First-principles data

## Ag4Al in Immm, no. 71
DFT-r2SCAN results
lowest zone-center optical phonon frequency (negative if imaginary): 57.69 cm^-1

## RbLaO2 in R3m, no. 160
DFT-PBEsol results
lowest zone-center optical phonon frequency (negative if imaginary): 52.78 cm^-1
mean clamped-ion dielectric constant: 3.863
mean κ_lat (T = 300 K): 4.248 W/(m K)
κ_ph(300 K) perpendicular to the c axis: 5.133 W/(m K)
phonon thermal conductivity along the c-axis at 300 K: 2.478 W/(m K)
direction-averaged lattice contribution to the thermal conductivity at 300 K with every element isotopically pure: 4.258 W/(m K)

## Lu2O3 in P-3m1, at 8 GPa
DFT-PBEsol results
lowest zone-center optical phonon frequency (negative if imaginary): 108.2 cm^-1
mean clamped-ion dielectric constant: 4.686
orientationally averaged refractive index in the long-wavelength limit: 2.165
signed birefringence (n_ε − n_ω): -0.030
experiment: Lu2O3 (Ia-3) at ambient pressure: electronic permittivity = 4, refractive index = 1.91 (polycrystal, at 1060 nm, prism method)

## Cs2AgAuSe2 in P-6m2
WC results
lowest zone-center optical phonon frequency (negative if imaginary): 37.47 cm^-1

## CsBrF6 in R-3m, no. 166
DFT (LDA) results
lowest zone-center optical phonon frequency (negative if imaginary): 61.74 cm^-1

## vacancy-ordered double perovskite Rb2SnCl6 in Fm-3m, no. 225, -1% uniaxial deformation along [001]
DFT-r2SCAN results
lowest zone-center optical phonon frequency (negative if imaginary): 27.28 cm^-1
mean clamped-ion dielectric constant: 2.745
orientationally averaged refractive index in the long-wavelength limit: 1.657
signed birefringence (n_ε − n_ω): 0.000
experiment: unstrained Rb2SnCl6 (Fm-3m): refractive index = 1.665 (powder, at 589 nm, grain immersion in white light)

## Ga2Sb2Se3Te3 in P2/m
rVV10 results
lowest zone-center optical phonon frequency (negative if imaginary): -51.31 cm^-1

## SrLaPd2P2 in P-3m1, no. 164
DFT-r2SCAN results
lowest zone-center optical phonon frequency (negative if imaginary): 83.59 cm^-1

## BaMgAu2 in R-3m
MACE-MPA-0 (machine-learned potential) results
lowest zone-center optical phonon frequency (negative if imaginary): 59.48 cm^-1

## RbNbS3 in Cmc21, no. 36
DFT-PBEsol results
lowest zone-center optical phonon frequency (negative if imaginary): -55.77 cm^-1

## Cu3Au-type ZrPt3, under biaxial strain of -0.75% in the (001) plane
DFT (LDA) results
lowest zone-center optical phonon frequency (negative if imaginary): 122.1 cm^-1

## In6BiSbTe4 in C2/m, no. 12
DFT-r2SCAN results
lowest zone-center optical phonon frequency (negative if imaginary): 31.28 cm^-1